DFT results

r²SCAN+rVV10 predicts that tetragonal Ti2CuSb3 [P-4m2] has a bulk modulus B_0 of 105 GPa.

PET-OMat-S (machine-learned potential) gives monoclinic La2ScIn3Te6 [Cm] a bulk modulus B_0 of 26 GPa.

r²SCAN+U gives rhombohedral SrMn4(PO4)6 [R-3] a bulk modulus B_0 of 88 GPa.

r2SCAN predicts that monoclinic BaGeV2O8 [C2/m] has a bulk modulus B_0 of 60 GPa.

PBEsol gives tetragonal BaAg3Ga [I4mm] a bulk modulus B_0 of 60 GPa.

When PtN2 (Pa-3) is measured, the bulk modulus is 372 GPa (X-ray equation of state). r2SCAN gives pyrite-type platinum dinitride a bulk modulus B_0 of 321 GPa.

r²SCAN+rVV10 gives monoclinic C12H12CoN8 [P21/c] a bulk modulus B_0 of 26 GPa.

In the lab, Be4Si2O7(OH)2 (Cmc21) shows a bulk modulus of 72 GPa (bertrandite, high-pressure X-ray diffraction). PBEsol, Reuss's bound at 300 K, on the crystal relaxed again in that predicts that Be4Si2O7(OH)2 [Cmc21] has a bulk modulus B_0 of 64 GPa.

r²SCAN+rVV10 gives trigonal KInBr3 [P-3] a bulk modulus B_0 of 17 GPa.

r2SCAN gives Ti3VAl2 [Cmmm] a bulk modulus B_0 of 123 GPa.

Experimentally, CdF2 (Fm-3m) has a bulk modulus of 105.4 GPa (fluorite, 295 K, adiabatic, ultrasonic pulse). r2SCAN predicts that cubic cadmium(II) fluoride has a bulk modulus B_0 of 113 GPa.

In the lab, Ga2O3 (C2/m) shows a bulk modulus of 202 GPa (β). r²SCANh predicts that beta-Ga2O3 [C2/m] has a bulk modulus B_0 of 189 GPa.